DFT results

DFT (PBE) run on LiFePO4 [Cmcm] finished: total magnetic moment per atom = 0.00 μB per atom; vs observed: LiFePO4 (orthorhombic olivine, Pnma): saturation moment per atom = 0.6286 μB (single crystal, in a saturating field, 5 K, pulsed-field magnetization)
DFT (r2SCAN) run on KVOF4 [No. 33] finished: total magnetic moment per atom = 0.00 μB per atom
DFT (r2SCAN) run on Y2NiOsO6 [No. 14] finished: total magnetic moment per atom = 0.00 μB per atom
DFT (r2SCAN) run on Ba3Pb2Bi2O12 [No. 123] finished: total magnetic moment per atom = 0.00 μB per atom